Experimentally, unstrained Cu2ZnSiS4 (orthorhombic, wurtzite-derived, Pmn21) has a band gap of 3.25 eV. When wurtz-stannite CZSiS (+0.75% [001] uniaxial strain) is calculated with hybrid DFT (HSE06), the calculated electronic band gap is 2.69 eV.

Experiment gives V6O11 (P-1) a volume of 10.00 Å³/atom (diffraction). When Magnéli phase V6O11 is calculated with r2SCAN+rVV10, the average volume per atom is 9.9 Å3/atom.

When Pmn21 Cu2ZnSiS4(010) on I-42d AgAlTe2(103) is calculated with r2SCAN+rVV10, the W_sep is 0.25 J/m^2, the minimum distance across the interface d_min is 2.58 angstrom and the potential step due to the interface dipole is -0.18 eV.

When the (100) surface of GaAl2PSb2 (Imm2) (10.5 Å film) is calculated with MS1, the calculated direct gap Eg,dir is 1.221 eV.

When trigonal diyttrium triselenide (Y2Se3) (P-3m1, No. 164) is calculated with hybrid DFT (HSE06), the calculated direct gap Eg,dir is 2.295 eV.

We ran r2SCAN+U on orthorhombic CaFeGaO4 (Cmcm, No. 63) and found that its electron DOS effective mass is 7.9 m₀, its effective density of states for electrons at T = 300 K is 5.5e+20 cm^-3, its energy offset of the next same-spin conduction band is 0.00 eV, its mh is 3.1 m₀, its density-of-states mass md* for holes is 5.5 m₀ and its effective density of states in the valence band at 300 K is 3.2e+20 cm^-3.

When orthorhombic Zr5FePt2 (Pbam, No. 55) is calculated with DFT (r2SCAN), the worst-axis resistivity scaling figure of merit ρ0 × λ is 22.0 ×10⁻¹⁶ Ω m².

We ran DFT (PBEsol) on the (11-20) facet of hexagonal YNbN2 (P6_3/mmc, No. 194) (7.9 Å thin film) and found that its work function Φ is 3.15 eV.

We ran r2SCAN+rVV10 on monoclinic La4IrPSe2 (P2/m, No. 10) and found that its worst-axis resistivity scaling figure of merit ρ0 × λ is 37.1 ×10⁻¹⁶ Ω m².

We ran DFT (r2SCAN) on tetragonal LiCe5S8 (I-4, No. 82) and found that its me* in the ab plane is 16 m₀ and its me* along c is 25 m₀.

When tetragonal MnCrTiO6 (P4_2nm, No. 102) is calculated with r2SCAN+U, the pressure derivative of the band gap is 7.8 meV/GPa, the calculated dE_g/d ln V is -1.88 eV, the calculated direct-gap volume deformation potential aV is -1.88 eV, the slope of ln(magnetic moment) vs. ln(volume) is 0.71 and the bulk modulus of elasticity is 242 GPa.

When rhombohedral RbCeS2 (R-3m, No. 166) (shear strain of +4.5% between the [11-20] and [0001] directions) is calculated with hybrid DFT (HSE06), the maximum local spin moment is 0.983 Bohr magnetons.